Formula, Symmetry, Case, Functional, Remark, Result, expt.
YRuCo2Ga4, R-3m, "(10-10) surface, 4.7 Å film", HSE06, -, net magnetic moment μ 0.40 μB per atom, -
Ta4Mn3Fe, Pmmm, -, r2SCAN, -, Im ε_inter at ħω = 3 eV 28; Im ε_inter at ħω = 5 eV 16, -
SiSeS, C2/m, -, r2SCAN+rVV10, -, hole effective mass m_h* at 4° from [001] 1.2 mₑ; m_h* along b 1.3 mₑ; hole effective mass m_h* at 4° from the (100) normal 4.5 mₑ, -
rhombohedral Ba₂NF(011̄2) covered by monoclinic Te₂O₅(100), -, -, r2SCAN+rVV10, -, W_sep 1.83 J/m^2; d_min (film–substrate) 1.37 angstrom, -
La₃Ni₈Rh intermetallic, R3̄m, -, r2SCAN, -, ρλ figure of merit along the worst transport axis 28.7 ×10⁻¹⁶ Ω m²; current spin polarization -3 %, -
Sn2Ge9Si, Cm, "Pb substituting for Sn (next to 4 Ge), 1 in 4", LDA, doubtful: it includes the strain energy of another functional's geometry, substitution energy 0.70 eV, -
Cd₄TeSe₂S, I4̄2m, positive charge carriers (holes), HSE06 + spin-orbit coupling, -, maximum S²σ/τ at 300 K 6.5 ×10¹⁰ W/(m K² s); maximum S²σ/τ at 600 K 20 ×10¹⁰ W/(m K² s); maximum S²σ/τ at 900 K 36 ×10¹⁰ W/(m K² s), -
Cs₂Hg₃Se₄ (cesium mercury selenide), Ibam, -, r2SCAN+rVV10, -, C11 37.5 GPa; C12 19.9 GPa; C13 16.4 GPa; C22 39.6 GPa; C23 19.0 GPa; C33 36.7 GPa, -
Sc₂Mg₃ intermetallic, R3̄m, -, r2SCAN, -, scandium 3d density of states at the Fermi energy per eV per scandium atom 1.16, -
Zr2C, P-3m1, -, r2SCAN, -, net magnetic moment μ 0.00 μB per atom, -
CrNiSn intermetallic, F4̄3m, -, WC, not the ground state, atomic volume 16.1 Å³ per atom, -
Mn2NiIr9, P4/mmm, -, r2SCAN, -, density of states at the Fermi energy 0.90 per eV per atom, -
BaLaAlS₄ (barium lanthanum aluminum sulfide), P2₁/m, -, r2SCAN+rVV10 shifted to the HSE06 gap, -, index of refraction along b at a wavelength of 589 nm 2.36; index of refraction at 589 nm along a principal axis tilted 49° from a 2.37; 589 nm refractive index for polarization 31° off the c-axis 2.40, -
La2FeN2, I4/mmm, -, r2SCAN, -, unscreened Drude plasma frequency ħω_p 2.93 eV; smallest principal Drude plasma energy ħω_p 2.59 eV; lowest plasmon excitation energy 12.28 eV; solar absorptance α_s (opaque) 64 %; visible light transmittance of a 10 nm film 53 %; width of the energy range where the principal components of Re ε differ in sign 0.00 eV, -
CaNiRuO₆ (calcium nickel ruthenium oxide), C2, -, r2SCAN+U, -, averaged Ca self-IFC 90 N/m; averaged Ni self-IFC 529 N/m; averaged Ru self-IFC 495 N/m; averaged O self-IFC 210 N/m, -
K₂Cu(SeO₄)₂, P1̄, -, r2SCAN + spin-orbit coupling, -, spin magnetization 0.05 T, -
scheelite LuVO₄, -, "Pb dopant on a vanadium site, 1 of 4 replaced", HISS, -, calculated widest band gap in the vicinity of the Fermi level 3.948 eV; calculated E_LUMO − E_HOMO 0.098 eV; total spin magnetic moment of the cell 1 μ_B; largest on-site spin moment 0.374 μ_B, undoped LuVO4 (I41/amd): band gap = 3.79 eV (normal-incidence reflectance maximum)
IrSe₂Br₁₂, C2/m, -, r2SCAN+rVV10, -, nearest-neighbour bond length d(Se–Br) 2.36 angstrom; nearest-neighbour bond length d(Ir–Br) 2.46 angstrom, -
NiAs-type RhTe, -, dilute Ba dopant, r2SCAN, it replaces Te, E_sol at the solubility limit 2.93 eV; relaxation volume ΔV_rel 12.4 Å³ per solute atom, -
Pnma Ca2SiO4(100) on Fm-3m RbH(110), -, -, r2SCAN+rVV10 with HSE06 band edges, -, barrier height for holes going from Ca₂SiO₄ to RbH -1.62 eV; barrier height for electrons going from RbH to Ca₂SiO₄ 0.41 eV, -
RbYZnS₃ (rubidium yttrium zinc sulfide), Cmcm, -, r2SCAN+rVV10, -, nearest-neighbour bond length d(Zn–S) 2.30 angstrom; nearest-neighbour bond length d(Y–S) 2.74 angstrom; nearest-neighbour bond length d(Rb–S) 3.34 angstrom, -
SrCaAuBi intermetallic, F4̄3m, -, r2SCAN+rVV10 and r2SCAN, -, maximum longitudinal piezoelectric coefficient e_33* 0.06 C m⁻²; magnitude of the piezoelectric charge constant under hydrostatic pressure 0.0 pC/N; maximum g_33 over all directions 5.1 mV m/N; maximum k_t² 0.0 %; maximum squared thickness-shear coupling factor 0.0 %; thin-film piezo coefficient e31f (max.) 0.07 C m⁻², -
WMoO₆ (tungsten molybdenum oxide), Amm2, -, r2SCAN, signs depend on the cell's orientation, piezoelectric constant e15 -0.49 C m⁻²; piezoelectric constant e24 -0.45 C m⁻²; piezoelectric constant e31 0.14 C m⁻²; piezoelectric constant e32 -0.30 C m⁻²; piezoelectric constant e33 -0.36 C m⁻², -
HfZr3Rh2, P4mm, -, r2SCAN, -, 400–700 nm absorption cross section per volume of a sphere in water in the small-particle limit 13 μm²/μm³; 700–1350 nm absorption cross section per volume of a sphere in water in the small-particle limit 4.8 μm²/μm³, -
Mg5ZnO6, C2/m, electrons, r2SCAN + spin-orbit coupling, -, thermoelectric power at 900 K and a carrier density of 1e+18 cm⁻³ -504 uV/K; thermoelectric power at 900 K and a carrier density of 1e+19 cm⁻³ -308 uV/K; thermoelectric power at 900 K and a carrier density of 1e+20 cm⁻³ -133 uV/K, -
CsKS (cesium potassium sulfide), R3̄m, fixed CsRbS cell, HSE06, -, calculated electronic band gap 2.86 eV, -
GdCoRu intermetallic, Imma, -, r2SCAN, -, formation energy per atom -0.20 eV atom⁻¹, -
MgZnSe₂ (magnesium zinc selenide), P3m1, positive charge carriers (holes), r2SCAN + spin-orbit coupling, -, maximum S²σ/τ at 300 K 7.8 ×10¹⁰ W/(m K² s); maximum S²σ/τ at 600 K 22 ×10¹⁰ W/(m K² s); maximum S²σ/τ at 900 K 42 ×10¹⁰ W/(m K² s), -
BaIr₂Ga₂B (barium iridium gallium boride), P4/mmm, -, r2SCAN, -, "CIELAB lightness 73; CIELAB a* (+ red, − green) 1; yellowness (b*) 4; C*_ab 4", -
SnAu₂SbBi₂, Cm, at 1 GPa, HSE06, -, calculated electronic band gap 0.00 eV, -
Sc₆O₅F₈, Cm, (0 1 0) surface plane, r2SCAN+rVV10, -, surface energy 0.73 J/m^2, -
Ti₅NbAl₂ intermetallic, I4/mmm, -, r2SCAN + spin-orbit coupling, -, MAE/V -0.080 MJ/m³; magnetic anisotropy ΔE -0.067 meV per magnetic atom, -